[r²SCAN+U shifted to the HSE06 gap] FeTiO₃ (Cc, #9): static index of refraction (electronic only) = 2.37, ε∞ = 5.63, refractive index at 589 nm = 2.63, birefringence in the long-wavelength limit = 0.173, birefringence Δn at 589 nm = 0.337, photon energy at which the direct absorption coefficient reaches 1 μm⁻¹ = 2.32 eV; vs measured: FeTiO3 (ilmenite, R-3): refractive index = 2.7 (at 589 nm, in the basal plane)
[r²SCAN+rVV10 shifted to the HSE06 gap] K₃Ag₃CdBr₈ (R3̄m, #166): static index of refraction (electronic only) = 1.85, ε∞ = 3.42, refractive index at 589 nm = 1.89, birefringence in the long-wavelength limit = 0.027, birefringence Δn at 589 nm = 0.031, Abbe number = 29
[r²SCAN+rVV10 shifted to the HSE06 gap] Sc2OCl3 (C2/m): static index of refraction (electronic only) = 2.52, ε∞ = 6.35, refractive index at 589 nm = 2.32, birefringence in the long-wavelength limit = 0.054, birefringence Δn at 589 nm = 2.085, photon energy at which the direct absorption coefficient reaches 1 μm⁻¹ = 1.45 eV
[r²SCAN shifted to the HSE06 gap] Ba₂CePtO₆ (Fm3̄m, #225): static index of refraction (electronic only) = 2.28, ε∞ = 5.19, refractive index at 589 nm = 2.38, Abbe number = 15, photon energy at which the direct absorption coefficient reaches 1 μm⁻¹ = 3.45 eV, theoretical absorption threshold measured from the band-gap energy = 0.29 eV
[r²SCAN+rVV10 shifted to the HSE06 gap] C₁₇H₂₀O (Cc, #9): static index of refraction (electronic only) = 1.70, ε∞ = 2.89, refractive index at 589 nm = 1.73, birefringence in the long-wavelength limit = 0.138, birefringence Δn at 589 nm = 0.156, Abbe number = 34
[r²SCAN+rVV10 shifted to the HSE06 gap] CsK₂TlBr₄ (P2/m, #10): static index of refraction (electronic only) = 1.75, ε∞ = 3.07, refractive index at 589 nm = 1.79, birefringence in the long-wavelength limit = 0.018, birefringence Δn at 589 nm = 0.021, Abbe number = 25
[r²SCAN shifted to the HSE06 gap] FeCm₄OS₆ (P6₃mc, #186): static index of refraction (electronic only) = 2.56, ε∞ = 6.56, refractive index at 589 nm = 2.71, birefringence in the long-wavelength limit = 0.103, birefringence Δn at 589 nm = 0.216, photon energy at which the direct absorption coefficient reaches 1 μm⁻¹ = 2.64 eV
[r²SCAN+rVV10 shifted to the HSE06 gap] SrGdAgTe3 (Cmcm): static index of refraction (electronic only) = 2.87, ε∞ = 8.24, refractive index at 589 nm = 3.37, birefringence in the long-wavelength limit = 0.025, birefringence Δn at 589 nm = 0.076, photon energy at which the direct absorption coefficient reaches 1 μm⁻¹ = 1.77 eV
[r²SCAN shifted to the HSE06 gap + spin-orbit coupling] PaO₂F (P3m1, #156): static index of refraction (electronic only) = 2.02, ε∞ = 4.07, refractive index at 589 nm = 2.07, birefringence in the long-wavelength limit = 0.172, birefringence Δn at 589 nm = 0.179, Abbe number = 29
[r²SCAN shifted to the HSE06 gap] GdTmAg₂O₄ (P3̄m1, #164): static index of refraction (electronic only) = 2.10, ε∞ = 4.40, refractive index at 589 nm = 2.17, birefringence in the long-wavelength limit = 0.072, birefringence Δn at 589 nm = 0.094, Abbe number = 20
[r²SCAN+rVV10 shifted to the HSE06 gap] K₃Sm₃ThSe₈ (R3̄m, #166): static index of refraction (electronic only) = 2.29, ε∞ = 5.25, refractive index at 589 nm = 2.45, birefringence in the long-wavelength limit = 0.174, birefringence Δn at 589 nm = 0.240, photon energy at which the direct absorption coefficient reaches 1 μm⁻¹ = 3.16 eV
[r²SCAN shifted to the HSE06 gap] KNaSO₄ (P3̄m1, #164): static index of refraction (electronic only) = 1.54, ε∞ = 2.37, refractive index at 589 nm = 1.55, birefringence in the long-wavelength limit = 0.014, birefringence Δn at 589 nm = 0.015, Abbe number = 84; vs measured: KNaSO4 (P3m1): refractive index = 1.49 (powder, at 589 nm, in the basal plane, grain immersion)
[r²SCAN+rVV10 shifted to the HSE06 gap] NpO₂(SeO₃) (P2₁/m, #11): static index of refraction (electronic only) = 1.93, ε∞ = 3.73, refractive index at 589 nm = 1.97, birefringence in the long-wavelength limit = 0.054, birefringence Δn at 589 nm = 0.070, Abbe number = 31
[r²SCAN+rVV10 shifted to the HSE06 gap] BaMg₂Sb₂ (I4/mmm, #139): static index of refraction (electronic only) = 3.22, ε∞ = 10.4, refractive index at 589 nm = 4.10, birefringence in the long-wavelength limit = 0.289, birefringence Δn at 589 nm = 1.353, photon energy at which the direct absorption coefficient reaches 1 μm⁻¹ = 1.55 eV
[r²SCAN+rVV10 shifted to the HSE06 gap] Tc3Se4Cl (P-1): static index of refraction (electronic only) = 3.71, ε∞ = 13.8, refractive index at 589 nm = 4.15, birefringence in the long-wavelength limit = 0.363, birefringence Δn at 589 nm = 0.552, photon energy at which the direct absorption coefficient reaches 1 μm⁻¹ = 1.16 eV
[r²SCAN+rVV10 shifted to the HSE06 gap] C₈H₁₉AlCl₂N₂ (P2₁, #4): static index of refraction (electronic only) = 1.60, ε∞ = 2.55, refractive index at 589 nm = 1.61, birefringence in the long-wavelength limit = 0.013, birefringence Δn at 589 nm = 0.015, Abbe number = 59